Within r²SCAN, SrLaPd5Ge2 in P4/mmm is found to have an elastic constant (C11) of 118 GPa, an elastic constant (C12) of 70.7 GPa, an elastic constant (C13) of 88.2 GPa, an elastic constant (C33) of 119 GPa, an elastic constant (C44) of 31.9 GPa and an elastic constant (C66) of 22.1 GPa.
Within r²SCAN, Sr2Pd6AlP in R-3m is found to have a states at the Fermi level of 0.074 per eV per atom.
K₃Nd₃US₈ in R-3m, no. 166 was studied in r2SCAN+rVV10, where its distance to the next valence band of its spin equals 0.27 eV.
NbPt₂ in I4/mmm, no. 139 was studied in r2SCAN-L, where its formation energy equals -0.68 eV/atom.
La₂AgAl₂ in C2/m, no. 12 was studied in r²SCAN, where its bulk modulus equals 49 GPa.
Within MACE-MPA-0 (machine-learned potential), Pb₃ZnHg₂Te₆ in Cmmm, no. 65 is found to have a bulk modulus of 35 GPa.
Ca3YPu2N6 in C2/m was studied in r²SCAN, where its states at Fermi level with spin-orbit coupling equals 0.39 per eV per atom.
Within HSE06+BSE, wolframite-type MgWO4 in P2/c (-1% biaxial strain in the (001) plane) is found to have a binding energy of the lowest direct exciton of 1.100 eV, an energy of the lowest bright exciton of 4.134 eV and a refractive index at 589 nm with excitons of 2.199. Experimentally, unstrained MgWO4 (P2/c) has a refractive index of 2.2027 (at 633 nm, greatest principal value, prism coupler).